First-principles data

Experiment gives LuTaO4 (M'-type fergusonite, P2/a, P2/c) an electronic permittivity of 4.18 (ceramic, 300 K, infrared reflectivity fit).
Task: estimate the HSE06 result for LuTaO₄ [No. 88].
Answer: ε_inf 4.14, refractive index n 2.04, birefringence Δn 0.048, below-bandgap Fresnel reflectance 0.116 and electronic polarizability volume 8.69 Å³ per formula unit

Task: estimate the r2SCAN result for ZnGa₃ [No. 65].
Answer: minimum Ga–Ga interatomic distance 2.87 Å and minimum Zn–Zn interatomic distance 2.87 Å

Task: estimate the r2SCAN result for Y2Rh2Si [C2/c].
Answer: formation energy -0.99 eV/atom

Q: What does SevenNet-0 (machine-learned potential) give for Cu₂Al₂SeS₃ [No. 5]?
A: The bulk modulus K is 73 GPa.